We ran r2SCAN meta-GGA on the (10-12) surface of Ca$_2$MgS$_3$ (P-3m1, No. 164) and found that its surface energy is 0.48 J/m2. When Cs$_2$Na$_2$B$_{10}$O$_{17}$ (C2/c, No. 15) is calculated with a photodiode's simulation (drift-diffusion, with HSE06's gap and AMSET on r²SCAN's bands), the bandwidth-efficiency product is 0.00 GHz and the quantum efficiency at 193 nm is 0.00 %. When CaPd$_5$AlGa (Fmm2, No. 42) is calculated with DFT (PBEsol), the volume is 15.5 Å³/atom. When V8Cr (I4/mmm) is calculated with r2SCAN meta-GGA, the plasma frequency is 4.48 eV, the rms Fermi velocity is 2.82 ×10⁵ m/s, the resistivity times mean free path is 7.47 ×10⁻¹⁶ Ω m², the lowest plasma frequency is 3.76 eV, the highest plasma frequency is 5.66 eV and the resistivity times mean free path along best axis is 4.72 ×10⁻¹⁶ Ω m². When delafossite CuAlO$_2$ (R-3m, No. 166) is calculated with r2SCAN meta-GGA, the formation energy is -2.34 eV/atom. We ran r2SCAN meta-GGA on Ba2Ag2F7 (C2/m) and found that its magnetisation is 0.062 T. We ran r2SCAN meta-GGA on the (100) surface of alpha-BeSO$_4$ and found that its adsorption energy of whole H2 in r2SCAN is -0.09 eV. We ran r2SCAN meta-GGA on monoclinic Sr2LaRuO6 (C2/m, no. 12) and found that its volume is 14.7 Å³/atom. When Cl on O's site in Bi6WO12 (R-3) (site 18f at 0.04 0.17 0.88, in the growth that favours it most) is calculated with r²SCAN+rVV10 with HSE06 band edges (remark: further charges may be stable), the formation energy with Fermi level in mid gap is 1.66 eV. We ran r2SCAN meta-GGA on La4Zn3Si (P4/mmm) and found that its shear modulus is 18.0 GPa, its Young's modulus is 48.3 GPa, its Poisson ratio is 0.34, its density is 6.13 g/cm³, its hydrostatic bulk modulus is 49.9 GPa and its universal anisotropy index is 0.76. We ran rVV10 on Ta$_5$CdSe$_{12}$ (P31m, No. 157) (two solute atoms far from each other) and found that its lattice constant a is 6.228 Å, its lattice constant c is 25.84 Å and its shortest distance between the two Cd atoms is 10.27 Å. We ran r2SCAN meta-GGA on the 121Sb Mössbauer spectrum of Co$_5$SbO$_8$ (C2/c, No. 15) and found that its isomer shift against InSb (Sb) is 6.89 mm/s, its quadrupole coupling (Sb) is 0.69 mm/s, its field gradient Vzz (Sb) is -1.57 ×10²¹ V/m² and its field gradient's asymmetry (Sb) is 0.53. We ran r2SCAN meta-GGA on Mg6Pd5Zn (Immm) and found that its shear modulus is 33.2 GPa, its Young's modulus is 89.3 GPa, its Poisson ratio is 0.34, its density is 6.45 g/cm³, its hydrostatic bulk modulus is 94.8 GPa and its universal anisotropy index is 3.6. We ran r2SCAN meta-GGA on MnSi$_4$P$_4$ (P1, No. 1) and found that its nearest neighbours (Si–P) is 2.22 Å and its nearest neighbours (Mn–P) is 2.31 Å. When MoSbOF$_9$ (P2$_1$/c, No. 14) is calculated with r²SCAN+rVV10, the quadrupole coupling size (Sb) is 287 MHz, the highest NQR line (Sb) is 86.1 MHz, the field gradient Vzz (O) is 4.15 ×10²¹ V/m², the field gradient's asymmetry (O) is 0.89, the quadrupole coupling size (O) is 2.57 MHz and the highest NQR line (O) is 0.691 MHz. When VWIrPt (Pmmm, No. 47) is calculated with r2SCAN meta-GGA, the mean Bader basin volume (V) is 9.1 Å³, the mean Bader basin volume (W) is 13.9 Å³, the mean Bader basin volume (Ir) is 17.3 Å³ and the mean Bader basin volume (Pt) is 17.4 Å³. We ran r2SCAN meta-GGA on Pd$_2$Au$_2$Sn (Imma, No. 74) and found that its plasma frequency is 6.01 eV, its rms Fermi velocity is 7.79 ×10⁵ m/s, its resistivity times mean free path is 11.3 ×10⁻¹⁶ Ω m², its lowest plasma frequency is 5.31 eV, its highest plasma frequency is 6.81 eV and its resistivity times mean free path along best axis is 9.37 ×10⁻¹⁶ Ω m². When β-ReCl$_4$ is calculated with r²SCAN+rVV10 and HSE06, the strongest infrared line is 371 cm-1, the strongest infrared line's intensity is 191 km/mol, the total infrared intensity is 684 km/mol and the highest polar longitudinal frequency is 395 cm-1. We ran DD-PBE0 on cubic K$_2$TeBr$_6$ (Fm-3m, No. 225) and found that its theoretical smallest direct gap is 3.696 eV. When cubic TaN(100) on TeO$_2$(101) is calculated with r²SCAN+rVV10 with HSE06 band edges (remark: this method failed a lab check: a barrier's change between two metals on one substrate), the electron barrier is 1.20 eV and the hole barrier is 2.93 eV. We ran r2SCAN meta-GGA on SrGe$_3$Si$_4$ (Cm, No. 8) and found that its shear modulus is 44 GPa and its Young's modulus is 108 GPa. We ran r2SCAN meta-GGA on CaRhO$_3$ (P2$_1$/m, No. 11) and found that its magnetisation is 0.21 T and its spin polarisation at Fermi level is -100 %. When BaAgN (C2/m, No. 12) is calculated with r²SCAN+rVV10, the mean Bader charge (Ag) is -0.50 e, the mean Bader charge (Ba) is 1.29 e and the mean Bader charge (N) is -0.79 e. When LaWO$_4$Cl (Pnma, No. 62) is calculated with r2SCAN meta-GGA, the volume is 16.0 Å³/atom. When SrCl$_2$·2H$_2$O (C2/c, No. 15) is calculated with HSE06 hybrid DFT, the theoretical least direct gap is 6.69 eV and the theoretical band gap with spin-orbit coupling is 6.68 eV. We ran r²SCAN+SOC on In4PSb3 (R3m) (-3% biaxial strain in the (0001) plane) and found that its energy relative to the unstrained cell is 19.06 meV/atom and its mean in-plane stress, positive in tension is -3.239 GPa. We ran r2SCAN meta-GGA on Ca$_4$Rh$_7$As$_6$ (Im-3m, No. 229) and found that its shear modulus is 69 GPa and its Young's modulus is 174 GPa. We ran r2SCAN meta-GGA on ScFeGa5 (P4/mmm) and found that its shear modulus is 55.4 GPa, its Young's modulus is 138 GPa, its Poisson ratio is 0.25, its density is 6.58 g/cm³, its hydrostatic bulk modulus is 91.6 GPa and its universal anisotropy index is 0.31. We ran PET-MAD-S 1.6 (machine-learned potential) on Hg4Se3Te (R3m) (+1.2% biaxial strain in the (11-20) plane) and found that its lowest optical phonon at the zone centre (negative if imaginary) is 17.64 cm⁻¹. We ran HSE06 hybrid DFT on Cs$_4$Pr$_3$BiS$_8$ (R-3m, No. 166) (remark: 4f levels left out) and found that its theoretical band gap is 2.91 eV. When V$_{15}$Au (Pmmm, No. 47) is calculated with r2SCAN meta-GGA, the mean Bader basin volume (V) is 13.1 Å³ and the mean Bader basin volume (Au) is 22.1 Å³. When InVO$_4$ (I4$_1$/a, No. 88) is calculated with r2SCAN meta-GGA, the bulk modulus is 165 GPa. Experiment gives InVO4 (Cmcm) a bulk modulus of 69 GPa (powder, synchrotron X-ray diffraction in a diamond-anvil cell).